DFT results

| formula | space group | functional | remark | result | experimental value |
|---|---|---|---|---|---|
| triclinic cupric tungstate | - | DFT-r2SCAN | - | maximum local moment m_max 0.68 μ_B; μ_0M_s 0.00 T; magnetic energy difference ΔE = E_other − E_FM (lowest-energy other order) -15 meV per magnetic atom | ordered moment 0.67 μB (for Cu) |
| Pd2NiF6 | Pnnm | r2SCAN+U | - | maximum local moment m_max 1.72 μ_B; μ_0M_s 0.00 T; magnetic energy difference ΔE = E_other − E_FM (lowest-energy other order) -76 meV per magnetic atom | - |
| Ni6NdCa | R3m | DFT-r2SCAN | 4f moments left out; the magnetic order is undecided | maximum local moment m_max 0.39 μ_B; μ_0M_s 0.15 T; magnitude of the spin polarisation of the Fermi-level density of states 37 %; magnetic energy difference ΔE = E_other − E_FM (lowest-energy other order) 1 meV per magnetic atom | - |
| NiCu3O5 | P63/mmc | r2SCAN+U | - | maximum local moment m_max 1.52 μ_B; μ_0M_s 0.08 T; magnitude of the spin polarisation of the Fermi-level density of states 81 %; magnetic energy difference ΔE = E_other − E_FM (lowest-energy other order) -79 meV per magnetic atom | - |